{"formula": "rock-salt LaO", "sg": "Fm-3m", "xc": "linear response in r2SCAN", "λ_ep (r2SCAN)": 1.12, "experiment": "electron–phonon coupling constant 0.68 (polycrystal, by McMillan's formula, McMillan equation)"}
{"formula": "rhombohedral TiNb2C2", "sg": "R-3m", "xc": "linear response in r2SCAN", "λ_ep (r2SCAN)": 0.22}